Compound	Symmetry	System	Functional	Volume [Å³/atom]	lab value
Hf5Al3C	P63/mcm	-	r2SCAN	18.0	-
A15 Nb3Ir	-	-	PBE	17.1	volume = 16.92 Å³/atom (diffraction)
rubidium	Im-3m	-	r2SCAN	93.3	volume = 88.23 Å³/atom (77 K, diffraction)
beta-cristobalite silica	I-42d	-4.5% biaxial strain in the (110) plane	PBEsol	13.9	unstrained SiO2 (P3121): volume = 12.58 Å³/atom (diffraction)
cesium chromium triiodide	C2/c	-	r2SCAN	41.1	-
ordered LiTa0.5Nb0.5O3	P4/m	at 4 GPa	MACE-MPA-0 (machine-learned potential)	11.4	-
CeHg2	P6/mmm	-	r2SCAN	25.0	volume = 24.96 Å³/atom (diffraction)
CaPb3	Pm-3m	-	PBEsol	28.7	volume = 29.25 Å³/atom (diffraction)
Ti2AuN MAX phase	-	-	r2SCAN	13.3	-
Pd2HgSn3	R3m	-	r2SCAN	22.3	-
TlAl3Te5	R3m	-	r2SCAN	34.1	-
InHfNbN4	Ima2	-	r2SCAN	13.2	-
LiYSe2	Cm	-	r2SCAN+rVV10	22.9	-
KAg2F4	I4/mmm	-	r2SCAN+rVV10	16.3	-
PbSnSSe	R3m	-	r2SCAN	26.8	-
RuMo3N4	P-6m2	-	PBEsol	9.9	-